crystal & symmetry & system & functional & remark & result & experiment \\
\hline
YScZn$_4$ & P6/mmm, No. 191 & - & r²SCAN & - & R at λ = 450 nm 42 %; R at λ = 550 nm 49 %; R at λ = 633 nm 57 %; R at λ = 650 nm 58 % & - \\
Re3Zr on amorphous Al2O3 & - & - & r²SCAN & a learned potential made the glass & vacuum work function of the electrode cleaved from the insulator 3.55 eV; rigid work of separation 2.88 J/m^2 & - \\
Ti$_6$CO$_2$ & Pnnm, No. 58 & - & r²SCAN & - & real part of the dielectric function at 633 nm 4.3; absorptive part ε$_2$ of the complex permittivity for 633 nm light 18 & - \\
Rb2PuTa2O7 & I4/mmm & - & r2SCAN+U & - & Pu-site μ$_{spin}$ magnitude (incl. SOC) 4.81 Bohr magnetons; net spin magnetisation including spin-orbit coupling 5.12 μB per formula unit & - \\
BaAgBiTe3 & P21/m & - & HSE06 + SOC & - & relaxation-time-normalized electrical conductivity of the undoped crystal at 300 K 0.00013 ×10¹⁸ per Ω m s; relaxation-time-normalized electrical conductivity of the undoped crystal at 600 K 0.054 ×10¹⁸ per Ω m s; relaxation-time-normalized electrical conductivity of the undoped crystal at 900 K 0.44 ×10¹⁸ per Ω m s & - \\
trigonal BaSi2 & P-3m1 & W substituting for Ba, 1 in 9 & vdW-DF2 & - & substitution energy 4.08 eV & - \\
CaLaPt$_2$ & Amm2, No. 38 & - & PBEsol + SOC & - & bulk resistivity at room temperature 21.0 μΩ cm & - \\
CoPt3Ni4 & C2/m & - & r²SCAN & - & calculated E$_{gap}$ 0.00 eV & - \\
BaBi$_3$ & Pm$\bar{3}$m, No. 221 & - & r2SCAN+rVV10 & - & unscreened free-carrier plasma energy ħω_p 6.28 eV; first (lowest) plasmon energy 10.50 eV; plasmonic FOM (−Re ε/Im ε) at 633 nm 1.1; solar-weighted absorptance of an optically thick sample 25 %; daylight transmission at 10 nm thickness 28 %; mean imaginary part of the interband dielectric function from 800 to 2500 nm 46 & - \\
Sr$_5$Ge$_2$N$_6$ & C2/c, No. 15 & valence-band holes & r2SCAN + SOC & - & S at carrier concentration 1e+18 cm⁻³ and T = 300 K 599 uV/K; S at carrier concentration 1e+19 cm⁻³ and T = 300 K 401 uV/K; S at carrier concentration 1e+20 cm⁻³ and T = 300 K 207 uV/K & - \\
Mg$_4$NiCu$_2$ & R$\bar{3}$m, No. 166 & - & r²SCAN & - & L* 85; CIELAB a* 1; b* (CIELAB color) 0.00; C* (CIELAB color) 1 & - \\
YAg & Pm-3m & - & HSE & - & formation energy from the elements -0.32 eV/atom & formation enthalpy = -53.6 kJ/mol \\
CeFeO$_3$ & R$\bar{3}$c, No. 167 & - & GGA-PBEsol & doubtful & formation energy from the elements -2.39 eV/atom & - \\
Ti$_3$PdAu & I4mm, No. 107 & - & r²SCAN & - & calculated E$_{gap}$ 0.00 eV & - \\
Ba$_2$CoB$_6$O$_{12}$ & R$\bar{3}$, No. 148 & - & r2SCAN+U & - & r.m.s. amplitude of thermal vibration of Ba along the c-axis at T = 298 K 0.101 Å; rms vibrational amplitude of barium in a direction perpendicular to c at 298 K 0.087 Å; r.m.s. amplitude of thermal vibration of Co along the c-axis at T = 298 K 0.093 Å; rms vibrational amplitude of cobalt in a direction perpendicular to c at 298 K 0.079 Å; r.m.s. amplitude of thermal vibration of B along the c-axis at T = 298 K 0.107 Å; rms vibrational amplitude of boron in a direction perpendicular to c at 298 K 0.079 Å & - \\
Nb$_2$Ir$_2$GaBi & Fdd2, No. 43 & Os substitutional on Ir, substitution level 1/8 & SevenNet-l3i5 (machine-learned potential) & - & substitution energy 0.84 eV & - \\